Computed values

* MoSSe, nanosheet: DFT-PBE calculated minimum vertical band gap 1.504 eV
* B2AsBi (space group P-4m2, no. 115): DFT-PBE calculated minimum vertical band gap 0.802 eV
* HfSi2N4 (space group Cc): DFT-PBEsol calculated minimum vertical band gap 1.967 eV
* Ca3PCl3 (space group Pm-3m, no. 221), +3% (001) biaxial strain: HSE06@PBE calculated minimum vertical band gap 2.935 eV
* cubic zinc selenide: PW91 calculated minimum vertical band gap 1.142 eV; vs experimental value: band gap = 2.58 eV (298 K, direct)
* Ga5AlP6 (space group Cm, no. 8), -3% [010] uniaxial strain, lateral dimensions fixed: HSE06@PBE calculated minimum vertical band gap 2.514 eV
* MgZnO2 (space group P-4m2), -0.8% biaxial strain in the (100) plane: HSE06@PBE calculated minimum vertical band gap 3.753 eV; vs experimental value: MgZnO2 (alloy, P63mc): band gap = 4.5 eV (film)
* MgZnSe2 (space group R-3m), -1% biaxial strain in the (0001) plane: HSEsol calculated minimum vertical band gap 1.541 eV
* ordered CdS0.5Te0.5 (space group P-4m2, no. 115): PBE+D3(BJ) calculated minimum vertical band gap 0.526 eV
* 3C-SiC (space group F-43m): PBE0 calculated minimum vertical band gap 6.492 eV; vs experimental value: smallest direct gap = 6.0 eV (3C, 298 K)
* 2H-AgInO2 (space group P63/mmc): DFT-PBEsol calculated minimum vertical band gap 1.000 eV; vs experimental value: AgInO2 (3-layer polytype, R-3m): smallest direct gap = 3.0 eV (powder, diffuse reflectance)
* CsCl-type cesium bromide (space group Pm-3m, no. 221): GW (G0W0 from LDA) calculated minimum vertical band gap 6.369 eV; vs experimental value: band gap = 7.3 eV
* Na3CaBiSe4 (space group P-43m, no. 215): HSE06@PBE calculated minimum vertical band gap 2.527 eV
* pyrite-type ruthenium disulfide: PBE0@PBE calculated minimum vertical band gap 2.651 eV; vs experimental value: smallest direct gap = 1.85 eV
* lead chloride (space group Fm-3m, no. 225), in the BaCl2 lattice: GW (G0W0 from LDA) calculated minimum vertical band gap 5.101 eV; vs experimental value: PbCl2 (Pnma): band gap = 4.86 eV (probably a direct gap, at an unstated temperature, from optical spectra, on microcrystals embedded in NaCl)
* beta-potassium bismuth sulfide, in the TlBiS2 lattice: DFT (LDA) calculated minimum vertical band gap 1.596 eV; vs experimental value: unstrained KBiS2 (alloy, Fm-3m): band gap = 1.23 eV (diffuse reflectance)